crystal & space group & system & functional & result & measured \\
\hline
intermetallic Sr3Cu8Sn4 & P63mc & - & DFT (r2SCAN) & ρλ along the worst axis 42.2 ×10⁻¹⁶ Ω m² & - \\
intermetallic MgTiRh2 & P4/mmm & - & DFT (r2SCAN) & mean Bader basin volume V_Bader of Mg 5.2 Å³; mean Bader basin volume V_Bader of Ti 9.0 Å³; mean Bader basin volume V_Bader of Rh 22.3 Å³ & - \\
intermetallic PtPb & P63/mmc & - & revPBE & lattice parameter along the a axis 4.419 Å; lattice constant c 5.583 Å & a = 4.26, c = 5.47 Å (B8_1) \\
BaSrNb4O12 & P4/mmm & holes & HSE06+SOC & thermopower S with 1e+18 carriers/cm³ at 900 K 844 uV/K; thermopower S with 1e+19 carriers/cm³ at 900 K 646 uV/K; thermopower S with 1e+20 carriers/cm³ at 900 K 448 uV/K; thermopower S with 1e+21 carriers/cm³ at 900 K 248 uV/K & - \\
barium zinc antimonide (Ba2ZnSb2) & Cmc21 & - & r2SCAN+rVV10 & EFG Vzz (Zn) -2.28 ×10²¹ V/m²; quadrupole asymmetry parameter for zinc 0.50; magnitude of CQ(Zn) 6.72 MHz; maximum zinc nuclear quadrupole resonance (NQR) frequency 1.93 MHz & - \\
ZrN(100)/VNi3(001) interface & - & - & r2SCAN+rVV10 & interface separation energy 3.23 J m-2; minimum interfacial distance 2.12 Å; ΔΦ (film relative to the substrate) -2.48 eV & - \\
Cs2Mn(SeO4)2·6H2O & P21/c & - & r2SCAN+U & splitting between the top valence band and the next same-spin band 0.00 eV; energy distance to the opposite-spin VBM 1.67 eV & - \\
Fe2Zn2OTe3 & P-4m2 & (112) surface & DFT (r2SCAN) & surface IP 4.77 eV & - \\
rubidium copper plutonium sulfide (RbCuPuS3) & Cmcm & - & r2SCAN+rVV10 & distance to the convex hull 0.0 meV atom⁻¹; cohesive energy 4.49 eV/atom; density ρ 5.57 g/cm^3; SOC-corrected formation energy -1.515 eV/atom & - \\
CsCl-type thallium(I) iodide & Pm-3m & - & r2SCAN+rVV10 & ratio of bulk to shear moduli (K/G) 2.18; longitudinal sound velocity 2.24 km/s; sound velocity vT (shear mode) 1.20 km/s; mean sound velocity vm 1.34 km/s; θD 120 K; minimum lattice thermal conductivity 0.23 W m⁻¹ K⁻¹ & TlI (Cmcm): Debye temperature 103 K (polycrystal, calorimetric, specific heat at 1.7-20 K) \\
intermetallic TaNbCo3Ru & P2/c & 2 + 2 superlattice & DFT-PBEsol & density of states within about 0.4 eV of the Fermi energy 1.415 states/eV per atom; spin polarisation of the electronic states near the Fermi level -1.80 %; maximum spin magnetic moment on a single atom 0.126 μB & - \\
ScMoO4 & Pbcn & (110) surface, ending in O over Mo & r2SCAN+U & calculated band gap energy at the crystal face 0.98 eV & - \\